- VFeCo6 (space group P-6m2): PBEsol (remark: doubtful) elastic tensor component C12 145.4 GPa, elastic tensor component C13 36.43 GPa, elastic tensor component C33 260.3 GPa, elastic tensor component C44 105.9 GPa, Voigt-Reuss-Hill Poisson ratio ν_VRH 0.201, isotropic aggregate VP 5.780 km s⁻¹
- FeNi2Sb (space group Fm-3m): r2SCAN (remark: not the ground state) elastic tensor component C12 153.3 GPa, elastic tensor component C44 73.10 GPa, largest atomic spin magnetic moment 3.093 μ_B, Voigt-Reuss-Hill Poisson ratio ν_VRH 0.387, isotropic aggregate VP 4.859 km s⁻¹, transverse sound velocity vt of the polycrystalline aggregate 2.083 km s⁻¹
- ordered HfTaTe0.25Se0.75 (space group I4mm): rVV10 (remark: doubtful) elastic tensor component C12 26.91 GPa
- NpP (space group Fm-3m): PBEsol elastic tensor component C12 15.97 GPa, elastic tensor component C44 8.10 GPa, largest atomic spin magnetic moment 3.147 μ_B, Voigt-Reuss-Hill Poisson ratio ν_VRH 0.347 [experimental value: ordered moment = 2.2 μB (for Np)]